First-principles data

r2SCAN meta-GGA run on ZrV2O5 in Cmcm, #63 finished: calculated minimum direct energy gap = 0.96 eV
HSE06 hybrid DFT run on Ca2NbVO6 in P-1 finished: calculated minimum direct energy gap = 2.16 eV
GW (G₀W₀@r2SCAN) run on Sr5Nb4O15 in P-3c1 finished: calculated minimum direct energy gap = 4.81 eV, quasiparticle weight at the valence band maximum = 0.75, Z factor at the conduction band edge = 0.79, calculated Eg (with SOC) = 4.76 eV, calculated spin-orbit-corrected direct band-gap energy = 4.79 eV; vs expt.: optical gap 4.04 eV (at an unstated temperature, from the onset of diffuse reflectance, on a powder), band gap 4.04 eV (powder, diffuse reflectance onset)
G₀W₀@r2SCAN run on HgSb4S8 in C2/c, #15, structure from r2SCAN with the rVV10 vdW correction finished: calculated minimum direct energy gap = 1.92 eV
HSE06 hybrid DFT run on CsGd2CuS4 in Cmcm, #63 finished: calculated minimum direct energy gap = 2.00 eV
HSE06 hybrid DFT run on EuCuO2 in R-3m finished: calculated minimum direct energy gap = 2.19 eV
HSE06 hybrid DFT run on CdAl4As4Se in R3m, #160 finished: calculated minimum direct energy gap = 2.37 eV, calculated Eg (with SOC) = 2.13 eV
r2SCAN+rVV10 run on Cs2PoI6 in Fm-3m, #225 finished: calculated minimum direct energy gap = 2.03 eV, calculated Eg (with SOC) = 1.10 eV
HSE06 hybrid DFT run on K5NaO2Se in P4/mmm finished: calculated minimum direct energy gap = 1.99 eV, calculated Eg (with SOC) = 1.97 eV
r2SCAN+rVV10 run on Ba5Al2As6 in Pbam finished: calculated minimum direct energy gap = 0.35 eV
HSE06 hybrid DFT run on FeAsTe in Pbca, #61 finished: calculated minimum direct energy gap = 1.73 eV
HSE06 hybrid DFT run on BaMgSbF7 in P2_1/c, #14 finished: calculated minimum direct energy gap = 6.23 eV, calculated Eg (with SOC) = 6.11 eV, calculated spin-orbit-corrected direct band-gap energy = 6.17 eV
r2SCAN+rVV10 run on Cs2DyCl5 in Pnma, #62 (remark: 4f levels left out) finished: calculated minimum direct energy gap = 5.28 eV
HSE06 hybrid DFT run on Pr3Mn2Sb3O14 in R-3m (remark: 4f levels left out) finished: calculated minimum direct energy gap = 2.40 eV, calculated Eg (with SOC) = 2.39 eV
HSE06 hybrid DFT run on AgCuF4 in I4/mcm, #140 finished: calculated minimum direct energy gap = 1.27 eV, calculated Eg (with SOC) = 1.15 eV
HSE06 hybrid DFT run on ZnBeS2 in I-42d, #122 finished: calculated minimum direct energy gap = 4.14 eV, volumetric mass density = 3.41 g/cc, E_compound − E_competing phases = 18 meV per atom
HSE06 hybrid DFT run on Cs2SO4 in Pnma finished: calculated minimum direct energy gap = 7.04 eV, calculated Eg (with SOC) = 7.02 eV
HSE06 hybrid DFT run on Fe2OF2 in C2/c, #15 finished: calculated minimum direct energy gap = 2.80 eV
r2SCAN0 run on cristobalite-type BPO4 in I-4, #82 finished: calculated minimum direct energy gap = 11.02 eV, volumetric mass density = 2.81 g/cc, E_compound − E_competing phases = -200 meV per atom; vs expt.: density 2.81 g/cm³
HSE06 hybrid DFT run on RbLiTeO4 in I-4, #82 finished: calculated minimum direct energy gap = 4.96 eV, calculated Eg (with SOC) = 4.95 eV, calculated spin-orbit-corrected direct band-gap energy = 4.95 eV
HSE06 hybrid DFT run on CsLiGa2S2Cl4 in P3_1, #144 finished: calculated minimum direct energy gap = 4.43 eV, calculated Eg (with SOC) = 4.43 eV, volumetric mass density = 2.86 g/cc, E_compound − E_competing phases = 26 meV per atom
HSE06 hybrid DFT run on Na3Bi4O4Cl7 in I4/mmm, #139 finished: calculated minimum direct energy gap = 3.23 eV
HSE06 hybrid DFT run on V2W3O12 in Pbcn, #60 finished: calculated minimum direct energy gap = 2.53 eV
G₀W₀@PBE run on CsBiGeS4 in P2_1/c, #14, structure from r2SCAN with the rVV10 vdW correction finished: calculated minimum direct energy gap = 2.93 eV